Simulation summary

formula	space group	system	method	volume per atom [A^3/atom]	experimental value
nickeline (NiAs)	-	at 5 GPa	PET-MAD-S 1.6 (machine-learned potential)	13.6	NiAs (P63/mmc) at ambient pressure: volume 14.07 Å³/atom (diffraction)
TlYS2	R-3m, no. 166	-	WC	25.1	-
W3Be2B2	Immm, no. 71	-	r²SCAN	10.1	-
CsCl-type IrAl	-	-	PBEsol	13.4	-
RbCaSb	P4/nmm	-	r2SCAN+rVV10	40.3	-
CaGeN2	R-3m, no. 166	-	PET-MAD-S 1.6 (machine-learned potential)	17.8	-
Hg3As2O6	P-31m	-	r²SCAN	19.3	-
Ba2AgReO6	R-3, no. 148	-	r²SCAN	15.0	-
fcc La	Fm-3m, no. 225	-1% equibiaxial strain in (001)	PBE	36.4	unstrained La (Fm-3m): volume 37.13 Å³/atom (diffraction)
Ba2Be2HfO6	C222, no. 21	-	r²SCAN	13.9	-
rock-salt TiN	Fm-3m	-	PBE	9.6	volume 9.49 Å³/atom (diffraction)
ordered Sn0.5Si0.5O2	P21/c, no. 14	+1.2% equibiaxial strain in (001)	PET-OMAD-S (machine-learned potential)	10.0	-